Computed values

Formula & Symmetry & System & Functional & Remark & Result & observed \\
\hline
Cr3C2 & Pnma & - & DFT-r2SCAN & - & log moment slope with log volume 3.98; hydrostatic bulk modulus 238 GPa & bulk modulus = 292 GPa (powder, synchrotron XRD in a diamond anvil cell to 44.5 GPa) \\
CNSSc₃ & P3̄m1, #164 & - & DFT-r2SCAN & - & plasma frequency 2.49 eV; rms Fermi velocity 3.63 ×10⁵ m/s; resistivity times mean free path 31.9 ×10⁻¹⁶ Ω m²; lowest plasma frequency 0.19 eV; highest plasma frequency 3.05 eV; resistivity times mean free path along best axis 21.3 ×10⁻¹⁶ Ω m² & - \\
F₁₀RbSm₃ (110) & Fm3̄m, #225 & outermost layer F (out of 5 F), subsurface 2 F, 2 Sm, 4 F (out of 5 F) and Rb₂Sm₂F₆, from the bulk band edges & DFT-r2SCAN & 4f levels left out & surface electron affinity 0.36 eV & - \\
NNbTaZr & P4mm, #99 & (1+1) SL & DFT (LDA) & - & reflectance at 589 nm 57.09 %; refractive index at 589 nm 2.482; extinction coefficient at 589 nm 3.319; refractive index at 193 nm 1.566; extinction coefficient at 193 nm 2.187 & - \\
AgRuTi₄ & P4/mmm, #123 & - & DFT-r2SCAN & - & interband ε2 (3 eV) 18; interband ε2 (5 eV) 8.4 & - \\
Br₂Ca₂O₂Zn & C2/m, #12 & - & r2SCAN+D3(BJ)-ATM & - & lowest optical phonon at the zone centre (negative if imaginary) 65.74 cm⁻¹; mean electronic relative permittivity 3.713; long-wavelength refractive index (mean over directions) 1.927 & - \\
H₅Rb₃Zn & I4/mcm, #140 & - & DFT-r2SCAN & - & mean phonon frequency (Rb) 67 cm-1; mean phonon frequency (Zn) 123 cm-1; mean phonon frequency (H) 809 cm-1 & - \\
AgO₃Sb & C2/m, #12 & - & DFT-HSE06 & - & computed band gap 1.74 eV & AgO3Sb (phase not stated): band gap = 2.3 eV \\
NbNiTa & Fddd, #70 & - & DFT-r2SCAN & - & states at the Fermi level 1.15 per eV per atom & - \\
Bi₂CaZn₂ (101̄1) & P3̄m1, #164 & 7.0 Å thick & vdW-DF3-opt1 & - & surface ionization energy 4.36 eV & - \\
C₉H₅N & P1̄, #2 & (001) in-plane biaxial strain of +0.75% & r2SCAN+rVV10 & doubtful: the cell isn't fully relaxed & volume 10.8 Å³/atom & unstrained C9H5N (P-1): volume = 11.28 Å³/atom (120 K, diffraction) \\
C₂₄H₃₆N₂O₆S₂ & P1̄, #2 & - & r2SCAN+rVV10 & - & field gradient Vzz (N) 1.90 ×10²¹ V/m²; field gradient's asymmetry (N) 0.08; quadrupole coupling size (N) 0.941 MHz; highest NQR line (N) 0.725 MHz; field gradient Vzz (S) -0.56 ×10²¹ V/m²; field gradient's asymmetry (S) 0.23 & - \\
GeNb3S6 & P63/mcm & holes & HSE06 + SOC & - & Seebeck coefficient at 900 K (doping 1e+18 per cm³) 31 μV/K; Seebeck coefficient at 900 K (doping 1e+19 per cm³) 31 μV/K; Seebeck coefficient at 900 K (doping 1e+20 per cm³) 30 μV/K; Seebeck coefficient at 900 K (doping 1e+21 per cm³) 25 μV/K & - \\
orthorhombic KCdF3 & Pnma & - & DFT-r2SCAN & - & rms displacement along one axis at 298 K (K) 0.150 Å; rms displacement along one axis at 298 K (Cd) 0.097 Å; rms displacement along one axis at 298 K (F) 0.156 Å & - \\
C₃Nb₂Zr₂ (001) & C2/m, #12 & - & PET-MAD, on structures that it relaxed and DFT didn't & on (001), next to Nb and Zr & energy of H2O's fragments side by side by a learned potential, which relaxed the structures -3.99 eV & - \\
Na₂NpO₆Rb₃ & C2/m, #12 & - & DFT-r2SCAN & - & energy above hull 30 meV/atom; cohesive energy 4.33 eV/atom; density 5.23 g/cm³; formation energy with spin-orbit coupling -2.210 eV/atom & - \\
AgAuF & P3m1, #156 & - & DFT-r2SCAN & - & mean Bader basin volume (Ag) 15.1 Å³; mean Bader basin volume (Au) 18.5 Å³; mean Bader basin volume (F) 11.2 Å³ & - \\
amorphous Te₃₃.₃₃O₆₆.₆₇ (at.%) & - & H atom occupying an O site (HO), site-averaged & DFT-HSE06 & this method missed its lab check; a learned potential made the glass & vertical level above valence band (charge 0 to +1) 0.42 eV; vertical level below conduction band (charge 0 to +1) 3.49 eV; vertical level above valence band (charge 0 to -1) 3.11 eV; vertical level below conduction band (charge 0 to -1) 0.81 eV; vertical level above valence band (charge -1 to 0) 0.83 eV; vertical level below conduction band (charge -1 to 0) 3.10 eV & - \\
Cd2SnGeP4 & I-4 & In on Cd's site, site 2a at 0 0 0 & DFT-HSE06 & further charges may be stable & transition level above valence band (+1/0) 1.40 eV; transition level below conduction band (+1/0) 0.00 eV & - \\
Ag₂Cs₂HfTe₄ & C222, #21 & - & r2SCAN+rVV10 & - & computed band gap 1.70 eV & - \\
AlLiScZn & F4̄3m, #216 & - & PBEsol+SOC & - & lowest optical phonon at the zone centre (negative if imaginary) 198.1 cm⁻¹ & - \\
B₂Co₃Zn₂ & Cmmm, #65 & - & DFT-HSE06 & doubtful: the cell isn't fully relaxed & computed band gap 0.00 eV & - \\
CoGeMn & P4/nmm, #129 & - & DFT-r2SCAN & - & electrons per atom (filled shells, Mn 3d) 5.6; band centre from the Fermi level (filled shells, Mn 3d) -2.91 eV; electrons per atom (filled shells, Co 3d) 8.0; band centre from the Fermi level (filled shells, Co 3d) -1.78 eV; electrons per atom (filled shells, Ge 4s) 1.5; band centre from the Fermi level (filled shells, Ge 4s) -9.35 eV & - \\
B₄TbW & Pbam, #55 & 300 K & DFT-r2SCAN & - & frequency below which heat is carried (50%) 90 cm-1; frequency below which heat is carried (90%) 140 cm-1 & - \\